Simulation summary

When Ti2Co3Si2 [R3m] is calculated with r²SCAN, the number of electrons in occupied 3d states per Ti atom is 2.9, the titanium 3d band centre (filled states only, Fermi level at zero) is -2.54 eV, the number of electrons in occupied 3d states per Co atom is 8.0, the cobalt 3d band centre (filled states only, Fermi level at zero) is -2.31 eV, the number of electrons in occupied 3p states per Si atom is 3.2 and the silicon 3p band centre (filled states only, Fermi level at zero) is -3.94 eV.
When Y4Se3O4 [Amm2] is calculated with HSE (remark: doubtful: the k-mesh, or the interpolation on it, may be too coarse), the theoretical band gap Eg is 1.82 eV.
We ran r2SCAN+rVV10 on TlMgBr2Cl [P4/mmm] and found that its electron mass m* in the basal (ab) plane is 0.38 mₑ and its conduction-band effective mass along c is 0.29 mₑ.
When LaAu11Zn [C2/m] is calculated with r²SCAN, the density of states at the Fermi level is 0.27 per eV per atom.
We ran r²SCAN on TlSrVO4 [P2_12_12_1] and found that its elastic stiffness constant C44 is 31.9 GPa, its elastic stiffness constant C55 is 30.5 GPa and its elastic stiffness constant C66 is 26.4 GPa.
When ZrTiPd [P4/nmm] is calculated with r2SCAN+rVV10, the net magnetic moment μ is 0.00 μB/atom.
We ran HSE12 on IrNiAg3Pt2 [Cm] and found that its density of states N(E) averaged over approximately EF ± 0.2 eV is 0.272 states/eV per atom, its degree of spin polarisation around EF is -18.92 % and its maximum local spin moment is 1.212 μ_B.
We ran r²SCAN on Sr2Cu2ZnAl [Ibam] and found that its spectral reflectance R(λ) at 450 nm is 58 %, its spectral reflectance R(λ) at 550 nm is 69 %, its spectral reflectance R(λ) at 633 nm is 72 % and its spectral reflectance R(λ) at 650 nm is 73 %.
We ran r2SCAN with HSE06 band edges on Sn on Ga's site in wurtzite GaP [P63mc] and found that its zero-phonon energy for hole capture at a centre of charge 0 is 1.93 eV, its Franck-Condon shift dFC for capture of a hole by a center of charge 0 is 0.14 eV, its avg. phonon energy (h⁺ capture at q = 0) is 37 meV, its Huang–Rhys factor S (lower bound, hole capture, q = 0) is 3.8, its classical barrier height Eb for nonradiative h⁺ capture at q = 0 is 5.66 eV and its emission maximum assuming radiative hole capture by a center of charge 0 is 1.79 eV.
We ran r2SCAN+rVV10 on PuSbSe [P4/nmm] and found that its Vzz at the Sb nucleus is -38.9 ×10²¹ V/m², its EFG asymmetry parameter η at the Sb site is 0.04, its Sb quadrupolar coupling magnitude is 511 MHz, its highest nuclear quadrupole resonance frequency of antimony is 153 MHz, its Vzz at the Se nucleus is -4.53 ×10²¹ V/m² and its EFG asymmetry parameter η at the Se site is 0.22.
We ran r²SCAN on Mg7PdIn2 [C2/c] and found that its plasma frequency is 4.51 eV, its RMS Fermi velocity is 6.93 ×10⁵ m/s, its bulk resistivity × electron mean free path is 18.2 ×10⁻¹⁶ Ω m², its ωp,min is 4.09 eV, its ħω_p (max) is 5.24 eV and its ρλ product along the best axis is 14.5 ×10⁻¹⁶ Ω m².
When Ba2ThIrO6 [Fm-3m] is calculated with HSE, the maximum magnitude of the atomic-sphere moment μ(Ir) is 0.53 μ_B.
When SrCa2YPd [P4/mmm] is calculated with r²SCAN, the free-carrier plasma energy without interband screening is 2.63 eV, the unscreened plasma energy (minimum over polarisation directions) is 2.40 eV, the energy of the lowest plasmon mode is 9.68 eV, the quasi-static Q_LSPR (−ε1/ε2) at 633 nm is 0.79, the fraction of incident sunlight absorbed by an opaque specimen is 37 % and the light transmittance τv of a 10 nm layer is 45 %.
We ran HSE on a N self-interstitial (N_{i}) in gamma-Si3N4 [Fd-3m] (remark: further charges may be stable) and found that its transition level (3+/+) above Ev is 1.48 eV, its transition level (3+/+) below Ec is 3.27 eV, its donor level (+/0) above Ev is 1.81 eV, its donor level (+/0) below Ec is 2.94 eV, its acceptor level (0/-) above Ev is 2.41 eV and its acceptor level (0/-) below Ec is 2.34 eV.
We ran r²SCAN on Li2BaSiS4 [I-42m] (on the lattice of Li2RaSiS4) (remark: without LO-TO splitting) and found that its highest optical phonon frequency at Γ is 499 cm-1.
When SrLaO2(O2) [Cm] is calculated with r²SCAN, the F_vib including zero-point energy at 50 K is 50 meV per atom, the F_vib including zero-point energy at 100 K is 48 meV per atom, the F_vib including zero-point energy at 200 K is 33 meV per atom, the F_vib including zero-point energy at 298 K is 10 meV per atom, the F_vib including zero-point energy at 600 K is -102 meV per atom and the F_vib including zero-point energy at 1000 K is -308 meV per atom.
We ran HSE on FrK2PdF5 [P4/mbm] and found that its theoretical band gap Eg is 4.61 eV.
We ran r²SCAN on MnAl5 [Pmma] and found that its shortest Mn–Al bond length is 2.51 Å.
When CdSnAsP [I2_12_12_1] (absolute temperature 300 K) is calculated with r2SCAN+rVV10, the single-grain lattice thermal conductivity κl (a axis, 100 nm grain) is 3.5 W m⁻¹ K⁻¹, the lattice thermal conductivity along the b axis within a single 100 nm grain is 3.9 W m⁻¹ K⁻¹ and the lattice thermal conductivity κL of an individual 100 nm crystallite along the c axis is 3.4 W m⁻¹ K⁻¹.
When Ru(10-11) [P6_3/mmc] on top of ZrO2(110) [P2_1/c] is calculated with r2SCAN+rVV10 with HSE06 band edges (remark: this method failed a lab check: a barrier's change between two metals on one substrate), the electron Schottky barrier is 1.90 eV and the hole Schottky barrier is 3.30 eV.
When CaUGe2O7 [C2] is calculated with r2SCAN+U, the energy above the hull (EAH) is 45 meV per atom and the mass per unit volume is 5.52 g/cc.
We ran r²SCAN on RhPd2Al2 [Cmmm] and found that its plasma frequency is 5.35 eV, its RMS Fermi velocity is 9.70 ×10⁵ m/s, its bulk resistivity × electron mean free path is 17.6 ×10⁻¹⁶ Ω m², its ωp,min is 4.86 eV, its ħω_p (max) is 5.73 eV and its ρλ product along the best axis is 14.8 ×10⁻¹⁶ Ω m².
When BaBeF4 [P4/nmm] is calculated with a learned potential, on a structure that the potential relaxed and DFT didn't, the volume after relaxation with a machine-learning interatomic potential instead of DFT is 13.38 Å³ per atom, the MLIP formation energy (MLIP-relaxed structure, no DFT relaxation) is -3.868 eV atom⁻¹ and the MLP-predicted formation energy with respect to competing phases for a structure relaxed by the MLP only, without DFT is 112 meV per atom. In the lab, BaBeF4 (Pnma) shows a volume of 13.59 Å³/atom (diffraction).
We ran r²SCAN on Au8Sn2Bi [C2/m] and found that its formation energy is 0.02 eV atom⁻¹.